Task: estimate the r2SCAN+rVV10 result for F-43m ScNiSb(110) on Fd-3m Si(110), fit 2.
Answer: interface separation energy 2.25 J m-2, shortest interfacial contact distance 2.35 Å and interface dipole barrier -1.14 eV

Task: estimate the DFT-HSE06 result for cerium disilicide (110) (space group I41/amd, no. 141) (10.0 Å film).
Answer: calculated bandgap energy 0.00 eV
In experiments on bulk CeSi2 (I41/amd), the band gap is 0 eV (a metal, no gap).

Task: estimate the DFT-r2SCAN result for La2Pd2In (space group Immm).
Answer: volume per atom 24.6 A^3/atom

Task: estimate the r2SCAN+rVV10 result for Tl2BiAuBr6 (space group P1, no. 1).
Answer: calculated bandgap energy 2.58 eV

Task: estimate the DFT-r2SCAN result for La8Sn5Sb (space group I-4, no. 82).
Answer: Sn 5p orbital occupancy per atom 3.0, centroid of the occupied Sn 5p PDOS (EF = 0) -1.60 eV, Sb 5s orbital occupancy per atom 1.5, centroid of the occupied Sb 5s PDOS (EF = 0) -9.37 eV, Sb 5p orbital occupancy per atom 3.7 and centroid of the occupied Sb 5p PDOS (EF = 0) -2.63 eV

Task: estimate the r2SCAN+rVV10 with HSE06 band edges result for silica(110) (I-42d) on monoclinic tantalum oxynitride (100).
Answer: hole barrier from SiO2 into TaON -1.94 eV and electron barrier from TaON into SiO2 2.81 eV

Task: estimate the r2SCAN + spin-orbit coupling result for positive charge carriers (holes) in Ag2Ga2Te3S (space group C2, no. 5) (remark: The undoped crystal's own electrons and holes change the coefficient by 10 μV/K or more up to 10¹⁸ per cm³ at 900 K, and the second set's often at heavier doping and lower temperature too. Those values hang on the gap, and on giving electrons and holes the same relaxation time. r2SCAN usually makes a gap too narrow. HSE06 gives these bands a gap of 1.32 eV).
Answer: maximum PF/τ at room temperature 7.4 ×10¹⁰ W/(m K² s), maximum PF/τ at 600 K 22 ×10¹⁰ W/(m K² s) and maximum PF/τ at 900 K 34 ×10¹⁰ W/(m K² s)

Q: What does DFT-r2SCAN give for orthorhombic copper niobate (001) (O termination above O and O)?
A: The specific surface energy is 1.14 J m-2.

Q: What does DFT-r2SCAN give for CrGa2As2 (space group Ibam)?
A: The DOS within ~0.2 eV of EF is 0.094 states/eV per atom, the spin polarization around the Fermi energy is 32.59 % and the largest atomic spin magnetic moment is 2.133 μ_B.

Q: What does DFT-r2SCAN give for NaScS2 (space group R-3m, no. 166)?
A: The highest LO frequency of the IR-active modes is 386 cm^-1.

Q: What does PET-OMAD-S (machine-learned potential) give for Sn4Si7C (space group Pm, no. 6)?
A: The bulk modulus B0 is 72 GPa.

Task: estimate the r2SCAN+rVV10 result for Ba2CeGaS5 (space group Cmc21, no. 36).
Answer: electron effective mass for density of states calculations 0.82 mₑ, effective DOS Nc (T = 300 K) 1.9e+19 per cm³, separation between the lowest conduction band and the next one of the same spin 0.24 eV, m*_DOS,h 22 mₑ, effective density of states in the valence band at room temperature 2.5e+21 per cm³ and energy separation to the next valence band of the same spin 0.00 eV

Q: What does DFT-r2SCAN give for orthorhombic ruthenium diboride?
A: The ∂Pa/∂T at constant strain at room temperature is 4.7 MPa/K, the temperature derivative of thermal pressure in the b direction at room temperature is 4.1 MPa/K and the c-axis thermal pressure coefficient at room temperature is 3.7 MPa/K.

Task: estimate the r2SCAN+SOC result for Nb2VCuAu (space group I4mm, no. 107).
Answer: DOS within ~0.4 eV of EF 0.669 states/eV per atom

Task: estimate the HSE06 + spin-orbit coupling result for Cu2MgGeTe4 (space group I-42m, no. 121).
Answer: Seebeck coefficient Sa of the undoped material at 600 K -119 uV/K, Seebeck coefficient Sa of the undoped material at 900 K -54 uV/K, Seebeck coefficient along c at zero doping and T = 600 K 65 uV/K and Seebeck coefficient along c at zero doping and T = 900 K 131 uV/K

Q: What does DFT-r2SCAN give for LiGdCd10O8S4 (space group P1, no. 1)?
A: The heat of formation is -1.27 eV atom⁻¹.